DFT results

According to r2SCAN+rVV10, Ba2AlSnS5 (Cmc21) has an electrons per atom (filled shells, Ba 5p) of 6.0, a band centre from the Fermi level (filled shells, Ba 5p) of -12.95 eV, an electrons per atom (filled shells, Al 3p) of 1.6, an electrons per atom (filled shells, Sn 5s) of 1.5, a band centre from the Fermi level (filled shells, Sn 5s) of -6.53 eV and an electrons per atom (filled shells, Sn 5p) of 1.8.
At the LDA level, CsCl-type CsI (Pm-3m) (0.5 GPa) (remark: without LO-TO splitting) shows a highest zone-center phonon frequency of 74 cm-1. Experimentally, CsI (Pm-3m) at ambient pressure has a highest zone-centre phonon of 63.71 cm⁻¹ (measured phonon dispersion).
According to r2SCAN+rVV10, Rb2PtI6 (Fm-3m) has a bulk modulus of 16 GPa.
At the GGA-PBEsol level, Ba3SrTa2O9 (P-3m1) shows a lowest optical phonon at the zone centre (negative if imaginary) of -110.5 cm⁻¹.
At the r²SCAN level, K2CdPt2O6 (C2/m) shows a field gradient Vzz (K) of -4.04 ×10²¹ V/m², a field gradient's asymmetry (K) of 0.12, a quadrupole coupling size (K) of 5.89 MHz, a highest NQR line (K) of 2.95 MHz, a field gradient Vzz (Cd) of 10.3 ×10²¹ V/m² and a field gradient's asymmetry (Cd) of 0.05.
According to HSE06+D3, ScI3 (R-3) has a volume of 40 Å³/atom.
At the r2SCAN with spin–orbit coupling level, Y2Fe3Ir (P6_3/mmc) shows a spin magnetisation of 0.77 T.
At the r²SCAN level, YPdGa2Al (I-4m2) shows an interband ε2 (0.5 eV) of 31, an interband ε2 (0.75 eV) of 31, an interband ε2 (1 eV) of 35, an interband ε2 (1.25 eV) of 30, an interband ε2 (1.5 eV) of 19 and an interband ε2 (2 eV) of 14.
According to r²SCAN, WPt5 (P-62m) has an interband ε2 (3 eV) of 22 and an interband ε2 (5 eV) of 9.1.
At the r2SCAN+U level, NaMnPO4 (Cmcm) shows a net magnetic moment of 0.0 μB/atom.
According to HSE, Ho4MgS7 (Cm) (remark: 4f levels left out) has a computed band gap of 1.7 eV.
According to r²SCAN, LaNi2 (P6/mmm) has an interband ε2 (3 eV) of 15 and an interband ε2 (5 eV) of 5.0.
According to r²SCAN, BiTaO4 (I4_1/a) has a highest polar longitudinal frequency of 786 cm-1.
According to r2SCAN with spin–orbit coupling, Li3AuS2 (Ibam) has a r2SCAN gap with the coupling of 2.17 eV.
According to r²SCAN, Ti4GaC2 (Cmcm) has a states at the Fermi level per eV per atom of its element (Ti 3d) of 0.77, a states at the Fermi level per eV per atom of its element (Ga 4s) of 0.007, a states at the Fermi level per eV per atom of its element (Ga 4p) of 0.15 and a states at the Fermi level per eV per atom of its element (C 2p) of 0.075.
According to r²SCAN, Ba3In2Sn7 (R-3m) has an electrons per atom (filled shells, Ba 5p) of 6.0, a band centre from the Fermi level (filled shells, Ba 5p) of -14.57 eV, an electrons per atom (filled shells, In 5s) of 1.4, a band centre from the Fermi level (filled shells, In 5s) of -4.84 eV, an electrons per atom (filled shells, In 5p) of 1.9 and a band centre from the Fermi level (filled shells, In 5p) of -3.82 eV.
According to r²SCAN, a substitutionally disordered alloy of Al4C1.875Si1.125 (P1) (remark: The cell didn't keep the structure that is given, since its atoms moved up to 1.7 Å from their sites and it was strained by 4%, so its values are those of a distorted form) has a mean lengths of the given structures bonds (Al–C) of 2.06 Å and a mean lengths of the given structures bonds (Al–Si) of 2.45 Å.
At the r²SCAN level, ScAu2Zn2 (I4/mmm) shows a wavelength (dip in reflectance) of 510 nm and a reflectance (dip in reflectance) of 53 %.
According to r²SCAN, Ca2ZnRhO6 (C2/m) has an elastic constant (C44) of 44.8 GPa, an elastic constant (C55) of 57.7 GPa, an elastic constant (C66) of 28.4 GPa, an elastic constant (C15) of -16.4 GPa, an elastic constant (C25) of -7.9 GPa and an elastic constant (C35) of -22.8 GPa.
According to r2SCAN+D3(BJ), SbSI (C2/m) has a computed band gap of 1.6 eV. When SbSI (phase not stated) is measured, the optical gap is 1.92 eV (optical absorption).
According to r2SCAN+rVV10, AgNi2Au2Sn (Imm2) (remark: doubtful: the cell and its end members may not have kept one structure) has an energy of mixing from AgNi4Sn and AgAu4Sn in the F-43m structure of 39.34 meV/atom.
According to r2SCAN+rVV10, P63/mmc Na3As(0001) on Pm-3m BaSnO3(100) has a work of separation of 1.72 J/m², a shortest distance across of 2.29 Å and an interface dipole of -1.80 eV.
According to r²SCAN, Sc2RuGa3 (P63/mmc) has a nearest neighbours (Ru–Ga) of 2.60 Å and a nearest neighbours (Sc–Ga) of 2.97 Å.
At the r²SCAN level, Cs3Sr2NpO6 (C2/m) shows an effective density of valence states at 300 K of 6.7e+20 per cm³, a distance to the next valence band of its spin of 0.47 eV and a distance to the valence top of the other spin of 2.00 eV.